DFT results

According to DFT-r2SCAN, RbTcF8 [P4/nmm, no. 129] has a V/N of 14 Å^3/atom.
At the DFT-r2SCAN level, NiNb3S6 [P6322] shows a V/N of 17 Å^3/atom. In the lab, it shows a volume of 17.12 Å³/atom (diffraction).
At the r²SCAN+rVV10 level, SnPb2O4 [P1, no. 1] shows a V/N of 18 Å^3/atom.
At the DFT-r2SCAN level, SnO2 [Ima2] shows a V/N of 26 Å^3/atom. Measurements on SnO2 (P42/mnm) find a volume of 11.91 Å³/atom (diffraction).
At the DFT-r2SCAN level, Ca2Au3ZnGe4 [P-4m2, no. 115] shows a V/N of 20 Å^3/atom.
At the r²SCAN+D3(BJ) level, HfSnSe4 [C2/m] shows a V/N of 26 Å^3/atom.
At the DFT-r2SCAN level, KLiPuO3 [P2_1/m, no. 11] shows a V/N of 16 Å^3/atom.
At the r²SCAN+U+rVV10 level, CsNiIrBr6 [P312, no. 149] shows a V/N of 33 Å^3/atom.
According to r²SCAN+rVV10, In2ZrF6 [C2/m, no. 12] has a V/N of 18 Å^3/atom.
According to r²SCAN+U, FeTiF6 [C2, no. 5] has a V/N of 13 Å^3/atom.
According to DFT (LDA), MnSn2 [P4/mmm] (remark: not the ground state) has a V/N of 21 Å^3/atom. Experimentally, MnSn2 (I4/mcm) has a volume of 20.13 Å³/atom (diffraction).
According to r²SCAN+rVV10, AlSb2S4Br [C2/m, no. 12] has a V/N of 23 Å^3/atom.
According to r²SCAN-L, TaPt2 [I4/mmm] has a V/N of 16 Å^3/atom. Experiment gives TaPt2 (Cmcm) a volume of 15.90 Å³/atom (diffraction).
At the DFT-HSE06 level, Mg2AlSi2 [Immm, no. 71] (+1.6% [010] uniaxial strain) shows a V/N of 18 Å^3/atom.
At the DFT-r2SCAN level, ScZrCoZn [F-43m] shows a V/N of 17 Å^3/atom.
According to DFT-r2SCAN, Sr8IrGa2 [C2/m] has a V/N of 36 Å^3/atom.
According to DFT-r2SCAN, Cs3Ga4Al5 [I-4m2, no. 119] has a V/N of 27 Å^3/atom.
At the DFT-r2SCAN level, Hf2CoAl3 [P6_3/mmc, no. 194] shows a V/N of 16 Å^3/atom.
According to MS-B86bl, W2IrRu [I4/mmm, no. 139] has a V/N of 15 Å^3/atom.
At the r²SCAN+rVV10 level, VPd2Al [Fm-3m, no. 225] (remark: not the ground state) shows a V/N of 15 Å^3/atom.
At the r²SCAN+rVV10 level, Ba2GeTe2Se2 [P2_1/m, no. 11] shows a V/N of 34 Å^3/atom. Experiment gives it a volume of 33.13 Å³/atom (diffraction).
At the r²SCAN+rVV10 level, InSn3Sb [C2/m, no. 12] shows a V/N of 35 Å^3/atom.
According to DFT-r2SCAN, Ca2TaVO6 [P21/c] has a V/N of 12 Å^3/atom.
According to DFT-r2SCAN, ScAsTe [P4/nmm, no. 129] has a V/N of 22 Å^3/atom.